DFT results

ScB3N4 (P-43m) was studied in DFT-PBEsol, where its density equals 3.585 g/cm³, its mean distance to the nearest neighbour equals 1.687 Å, its lattice constant a equals 3.953 Å and its mean distance from the Sc site to its 4 nearest neighbours equals 1.920 Å.
Within the Bethe-Salpeter equation (on r2SCAN's bands), GeH2·NH3·H2O (P21) is found to have a total oscillator strength of the first bright exciton of 5.76 per nm³, a height of the lowest singlet exciton above the lowest triplet of 212.8 meV, a best-polarised oscillator strength of the first bright exciton of 17.3 per nm³ and a binding energy of the lowest singlet exciton by the Bethe-Salpeter equation of 1.066 eV.
Within DFT-r2SCAN, tetragonal AlInMnS$_{4}$ (I-4, No. 82) is found to have a largest atomic moment of 4.22 μB, a magnetisation of 0.00 T and a lead of parallel spins over the best other order of -3 meV per magnetic atom.
bcc Sn was studied in DFT-PBE, where its density of states within about 0.2 eV of the Fermi level equals 0.599 states/eV per atom, its mean Fermi velocity equals 14.30 10⁵ m/s and its energy relative to the diamond structure equals 85.97 meV/atom.
monoclinic LiNaO$_{4}$V$_{2}$ (Cm, No. 8) was studied in r2SCAN+U, where its density equals 4.01 g/cm³, its energy above competing phases equals 42 meV/atom and its states at Fermi level equals 0.20 per eV per atom.
Within r2SCAN+rVV10, orthorhombic K$_{3}$LaSb$_{2}$ (Ibam, No. 72) is found to have an energy of formation of -0.81 eV/atom.
rhombohedral KO$_{2}$Ti (R-3m, No. 166) (double counting: following, kelvin: 600) was studied in PBEsol+DMFT at 600 K, paramagnetic, where its paramagnet's gap by DMFT equals 0.0 eV, its mass enhancement by DMFT equals 2.5, its electronic heat capacity coefficient γ by DMFT, per formula unit equals 17.6 mJ/(mol K²), its paramagnet's largest lasting local moment along one axis by DMFT equals 0.6 μB and its largest instantaneous local moment along one axis by DMFT equals 1.34 μB.
Within PBE+D3, LiI (Fm-3m) (-0.75% biaxial strain in the (001) plane) is found to have a volume of 26.2 Å³/atom. Measurements on unstrained LiI (Fm-3m) find a volume of 27.00 Å³/atom (diffraction).
Within PBE+U, FeF3 (Immm) is found to have a volume of 20.2 Å³/atom. Experiment gives FeF3 (R-3c) a volume of 12.98 Å³/atom (diffraction).
orthorhombic CaPb (Cmcm, No. 63) was studied in DFT-r2SCAN, where its energy of formation equals -0.66 eV/atom. In the lab, CaPb (P4/mmm) shows a formation enthalpy of -119.66 kJ/mol (298 K).
The (210) surface of Th2Al2C3 (Pnnm) was studied in r2SCAN+rVV10, where its surface energy equals 1.75 J/m2.
Within DFT-PBEsol, cubic LiMgRhZn (F-43m, No. 216) is found to have a calculated band gap of 0.00 eV.